Calculated properties

HSE06 gives Bi$_{3}$SI$_{3}$ in P2$_{1}$/m a computed E$_{g}$ (direct) of 1.45 eV. In the lab, Bi2HgS4 (C2/m) shows a band gap of 1.41 eV (powder, diffuse reflectance). HSE06 gives Bi$_{2}$HgS$_{4}$ in Fd$\bar{3}$m a computed E$_{g}$ (direct) of 1.35 eV. HSE06 predicts that Cu2MgTe2 in P-3m1 has a computed E$_{g}$ (direct) of 1.91 eV. HSE06 predicts that calcium sulfate in P4$_{2}$nm has a computed E$_{g}$ (direct) of 6.60 eV.